Calculated properties

Formula  Space group  System  Theory  Remark  Result  experiment
amorphous La2Si2O7  -  Cu on Si's site, mean over sites, Fermi level at the valence band's top, against fcc Cu and Si  DFT-r2SCAN  the same calculation in HSE06 failed its lab check; a learned potential made the glass  formation energy in charge state -1 9.65 eV; formation energy in charge state -2 11.20 eV; formation energy in charge state -3 14.17 eV  -
orthorhombic RhPd₂Cs₂S₄  Fmmm  -  r2SCAN+rVV10  -  sulfur electric field gradient (V_zz) 4.75 ×10²¹ V/m²; S-site field-gradient asymmetry parameter 0.77; absolute value of eQV_zz/h at the sulfur nucleus 7.97 MHz; highest zero-field quadrupole resonance frequency of the S nuclei 4.36 MHz  -
monoclinic USr₂Cs₃Te₆  C2/m  -  r2SCAN+rVV10  -  maximum local spin magnetic moment μ_spin within a sphere 1.70 μB  -
cubic CdPtGd₄  F4̄3m  -  DFT-r2SCAN  -  mean net atomic charge of Gd from Bader analysis 0.94 e; mean net atomic charge of Pt from Bader analysis -2.43 e; mean net atomic charge of Cd from Bader analysis -1.33 e  -
monoclinic AgLi₂F₄  C2/c  -  r2SCAN shifted to the HSE06 gap  -  refractive index n_b at 589 nm 1.54; RI at 589 nm (along c) 1.66; refractive index along a* (λ = 589 nm) 1.84  -
MgTiN2  Pnma  -  r2SCAN with spin–orbit coupling  The undoped crystal's own electrons and holes change the coefficient by 10 μV/K or more up to 10¹⁸ per cm³ at 900 K, and the second set's often at heavier doping and lower temperature too. Those values hang on the gap, and on giving electrons and holes the same relaxation time. r2SCAN usually makes a gap too narrow. HSE06 gives these bands a gap of 1.65 eV  thermopower S (undoped, T = 600 K) 225 μV K⁻¹; thermopower S (undoped, T = 900 K) 165 μV K⁻¹  -
monoclinic Ir₆MnTi₅  P2/m  -  DFT-r2SCAN  -  ħω_p 2.60 eV; RMS Fermi velocity 2.34 ×10⁵ m/s; ρ·λ 19.4 ×10⁻¹⁶ Ω m²; minimum plasma frequency 2.30 eV; highest plasma frequency ω_p in any direction 3.05 eV; ρ_0λ along the best axis 14.1 ×10⁻¹⁶ Ω m²  -
tetragonal Ga₂In₂La  I4/mmm  -  DFT-r2SCAN  -  mean La Bader volume 25.5 Å³; mean In Bader volume 24.2 Å³; mean Ga Bader volume 22.4 Å³  -
monoclinic AlMnLa₂S₆  P2₁/c  -  DFT-r2SCAN  -  hole effective mass at 7 degrees from the direction perpendicular to the ab plane 0.38 m₀; hole effective mass at 7 degrees from the crystallographic a direction 1.3 m₀; m_h* along b 1.4 m₀  -
cubic Sn₃La₄  I4̄3d  -  DFT-HSE06  -  phonon mean-free-path at a normalised accumulated thermal conductivity of 0.5 at 300 K (Peierls–Boltzmann equation, HSE06) 17.5 nm; 4-phonon scattering normalised by total scattering for heat-transporting modes at 300 K (phonon Boltzmann equation, HSE06 hybrid DFT) 7.6 %  -
triclinic C₂₀H₃₄N₄O₁₈U₂  P1̄  -  r2SCAN+rVV10  -  magnetic moment 0.00 μB/atom  -
AgNO3  P4332  -  r2SCAN+rVV10  -  atomic volume 26.7 Å^3/atom  AgNO3 (Pbca): volume = 12.97 Å³/atom (diffraction)
orthorhombic SnLi₄Se₄  Pnma  -  DFT-r2SCAN  -  mean Li Bader volume 4.0 Å³; mean Sn Bader volume 20.9 Å³; mean Se Bader volume 42.5 Å³  -
cubic Ni₆Mo₆C  Fd3̄m  -  r2SCAN+DMFT at 600 K with a fixed double counting, paramagnetic  -  E_g (DMFT, paramagnetic) 0.0 eV; effective mass enhancement from dynamical mean-field theory 1.25; Sommerfeld parameter γ per f.u. in dynamical mean-field theory (DMFT) 33.2 mJ/(mol K²); DMFT instantaneous local magnetic moment 1.752 μB; long-lived local magnetic moment (DMFT) 0.11 μB  -
orthorhombic LiYBaSe₃  Cmcm  -  DFT-HSE06  -  calculated direct band gap 2.525 eV  -
tetragonal GaZr  I4₁/amd  (101) slab, terminated by Zr over Ga and Zr  DFT-r2SCAN  -  E_surf 2.18 J m-2  -